| Compound | Symmetry | Method | Bulk modulus [GPa] | experiment |
|---|---|---|---|---|
| ScMgAuIn | F-43m, #216 | r²SCAN | 83 | - |
| MgHfSb | P4/nmm | r²SCAN | 79 | - |
| MgBeSe2 | Cm | PET-MAD-S 1.6+D3(BJ) (machine-learned potential) | 61 | - |
| PuNi3 | Pm-3m, #221 | GGA-PBEsol | 162 | - |
| Ca10(AsO4)6S | P-3, #147 | r²SCAN | 83 | - |
| Y6Pd16Al7 | Fm-3m, #225 | r²SCAN | 122 | - |
| Ca(HSeO3)2·H2O | P-1, #2 | r²SCAN | 33 | - |
| La8PtGe5 | I-4, #82 | r²SCAN | 52 | - |
| La2Rh3Al | R-3m | PET-OMat-S (machine-learned potential) | 108 | - |
| ordered Hf0.5Ti0.5Si2 | Amm2, #38 | r²SCAN | 135 | - |
| SrRh2B2N | I4/mmm, #139 | r²SCAN | 186 | - |
| SrNi2Zn3 | Cmcm, #63 | r²SCAN | 82 | - |
| BaCu3Si | P4/nmm, #129 | r²SCAN | 67 | - |
| ScNbB4 | P6/mmm | r²SCAN | 244 | - |
| zinc-blende aluminium phosphide | - | vdW-DF3-opt2 | 85 | bulk modulus = 95 GPa |
| Bi6MnSe10 | R-3m, #166 | r²SCAN+rVV10 | 36 | - |
| C12H8CdN2O3S2 | P-1 | r²SCAN+rVV10 | 21 | - |
| Ca4Ni3PtGa2 | Cm, #8 | PET-OMat-S (machine-learned potential) | 63 | - |
| Sc3NiAl3Si2 | P-62m, #189 | r²SCAN | 114 | - |
| dolomite-type MgCd(CO3)2 | R-3 | r²SCAN | 112 | - |
| Ba2ScAs2 | Ibam, #72 | GGA-PBEsol | 42 | - |
| Ti2VPd | P4/mmm, #123 | r²SCAN | 140 | - |
| SrSnAs | P4/nmm, #129 | r²SCAN+rVV10 | 44 | - |
| NiSO4·H2O | C2/c, #15 | rev-vdW-DF2 | 70 | bulk modulus = 63.4 GPa (single crystal, single-crystal XRD in a diamond-anvil cell to 2.3 GPa) |